Simulation summary

crystal	symmetry	case	theory	remark	result	measured
Fr₂SbF₈	C2/m	-	r²SCAN shifted to the HSE06 gap	-	refractive index at long wavelengths 1.43; electronic permittivity 2.04; refractive index at 589 nm 1.44; birefringence at long wavelengths 0.120; birefringence at 589 nm 0.144; Abbe number 37	-
KIn₂ClBr₂	I4/mmm	-	DFT (PBEsol)	-	bulk modulus 20 GPa	-
Th₈O	Fm3̄m	-	DFT (r2SCAN)	-	net moment 0.0 μB/atom	-
Fr2PuSe3	C2/m	-	r²SCAN+rVV10	-	energy above hull 51 meV/atom; density 6.86 g/cm³; formation energy with spin-orbit coupling -1.497 eV/atom	-
K₂Fe(PO₄)₂	P3̄	-	r²SCAN+U	-	mean electron mass 13.00 m_e	-
CaMoRuP₂	I4̄m2	-	DFT (r2SCAN)	-	field gradient Vzz (P) 5.48 ×10²¹ V/m²; field gradient's asymmetry (P) 0.87	-
K2Cu2PdCl6	C2/m	-	r²SCAN+rVV10 shifted to the HSE06 gap	-	refractive index at long wavelengths 2.06; electronic permittivity 4.26; refractive index at 589 nm 2.97; birefringence at long wavelengths 0.488; birefringence at 589 nm 1.980; onset of direct absorption at 1 per μm 1.94 eV	-
SrClI	C2/m	-	r²SCAN+D3(BJ)	doubtful	hole mass (harmonic mean over directions) 1.613 m_e	-
Pt₄AgIn₅	P3m1	-	DFT (r2SCAN)	-	density 12.23 g/cm³; energy above competing phases 56 meV/atom; cohesive energy 4.25 eV/atom; states at Fermi level 0.33 per eV per atom	-
Ti5Ge3	P63/mcm	neutral Ge vacancy, Ge-rich	DFT (r2SCAN)	-	unrelaxed formation energy 4.15 eV	-
C15H9BrMnN3O3	P-1	-	hybrid DFT (HSE06)	-	calculated band gap 3.0 eV	-
Ba2SnS4	P21/m	-	r²SCAN+rVV10	-	hole mass (along b) 0.27 m_e; hole mass (at 5° from a) 4.0 m_e; hole mass (at 5° from the normal to the ab plane) 7.7 m_e	-
Li₂DyNpO₆	R3̄	-	DFT (r2SCAN)	-	distance to the next conduction band 0.81 eV; hole mass 3.3 m_e; hole density of states mass 15 m_e; effective density of valence states at 300 K 1.4e+21 per cm³; distance to the next valence band 0.03 eV	-
ZrGa₂Al₆	C2/m	-	DFT (r2SCAN)	-	permittivity at 633 nm (ε1) -11; permittivity at 633 nm (ε2) 49	-
Y₂Ag₃Zn	Fmmm	-	DFT (r2SCAN)	-	colour CIELAB (L*) 87; colour CIELAB (a*) -3; colour CIELAB (b*) 20; colour CIELAB (C*) 21	-
BaSc₂Zn₂	Cmmm	-	PET-OMat-S (machine-learned potential)	-	lowest optical phonon at the zone centre (negative if imaginary) 20.29 cm⁻¹	-
RbMgRuCl₆	P312	-	hybrid DFT (HSE06)	-	sizes of the largest moments within atomic spheres (Ru) 0.76 μB	-
Ba6InI5	C2/m	-	r²SCAN+rVV10	-	calculated band gap 0.0 eV	-
BaIn₂As₂	P2/m	hole transport	HSE06+SOC	-	Seebeck coefficient at 900 K (doping 1e+18 per cm³) 352 μV/K; Seebeck coefficient at 900 K (doping 1e+19 per cm³) 354 μV/K; Seebeck coefficient at 900 K (doping 1e+20 per cm³) 173 μV/K; Seebeck coefficient at 900 K (doping 1e+21 per cm³) 64 μV/K	-
ZnNiF₆	R3̄	-	r²SCAN+U	-	rms displacement along one axis at 0 K (Zn) 0.042 Å; rms displacement along one axis at 0 K (Ni) 0.036 Å; rms displacement along one axis at 0 K (F) 0.061 Å	-
CaAg₂TiS₄	I4̄	-	MACE-MPA-0 (machine-learned potential)	-	lowest optical phonon at the zone centre (negative if imaginary) 38.35 cm⁻¹	-
MgZn₃O₄ (100) surface	I4/mmm	slab thickness = 10.6 Å	DFT (r2SCAN)	-	surface electron affinity 3.2 eV	-
kesterite Ag2ZnGeS4	I-4	Sb on Ge's site	r²SCAN with HSE06 band edges	-	unpaired electrons (charge +1) 0.00; unpaired electrons (charge 0) 1; unpaired electrons (charge -1) 0.00	-
Ti₅Al₂C₂N	R3̄m	-	DFT (r2SCAN)	-	permittivity at 633 nm (ε1) 6.4; permittivity at 633 nm (ε2) 18	-
HfZr2Rh2PdAl3	Amm2	-	DFT (r2SCAN)	-	elastic constant (C11) 176 GPa; elastic constant (C12) 143 GPa; elastic constant (C13) 142 GPa; elastic constant (C22) 235 GPa; elastic constant (C23) 103 GPa; elastic constant (C33) 235 GPa	-
C34H42N6NiS4	P-1	at 2 GPa	r²SCAN+D3(BJ)	-	volume 9 Å³/atom	C34H42N6NiS4 (P-1) at ambient pressure: volume = 10.96 Å³/atom (296 K, diffraction)
Er2Co3Ga9	Cmcm	-	DFT (r2SCAN)	-	states at the Fermi level per eV per atom of its element (Er 5d) 0.45; states at the Fermi level per eV per atom of its element (Co 3d) 0.72; states at the Fermi level per eV per atom of its element (Ga 4s) 0.023; states at the Fermi level per eV per atom of its element (Ga 4p) 0.16	-
HfZrSeS₅	Pm	-	r²SCAN+rVV10	-	highest phonon frequency 537 cm-1; highest longitudinal phonon frequency at gamma 531 cm-1; mean phonon frequency 221 cm-1; Debye temperature of the mean phonon frequency 424 K; widest phonon gap 81 cm-1; zero point energy 41.1 meV/atom	-
C₂H₆N₄O₄PRb	Fdd2	-	r²SCAN+rVV10	-	electrons per atom (filled shells, Rb 4p) 6.0; band centre from the valence band top (filled shells, Rb 4p) -8.34 eV; electrons per atom (filled shells, C 2p) 1.7; band centre from the valence band top (filled shells, C 2p) -5.75 eV; electrons per atom (filled shells, P 3p) 1.3; band centre from the valence band top (filled shells, P 3p) -5.82 eV	-
SmTc2Si2	I4/mmm	-	DFT (r2SCAN)	4f moments left out; the magnetic order is undecided	largest atomic moment 0.34 μB; magnetisation 0.11 T; size of the spin polarisation at Fermi level 8 %; lead of parallel spins over the best other order 3 meV per magnetic atom	-
Sr₂Ni₂Ga₃	C2/m	-	DFT (r2SCAN)	-	field gradient Vzz (Sr) -9.89 ×10²¹ V/m²; field gradient's asymmetry (Sr) 0.67; quadrupole coupling size (Sr) 72.9 MHz; highest NQR line (Sr) 11.7 MHz; field gradient Vzz (Ni) 2.55 ×10²¹ V/m²; field gradient's asymmetry (Ni) 0.94	-
K₂NaAs	F4̄3m	-	DFT (PBEsol)	-	lowest optical phonon at the zone centre (negative if imaginary) 82.44 cm⁻¹; birefringence (extraordinary less ordinary index) 0.000	-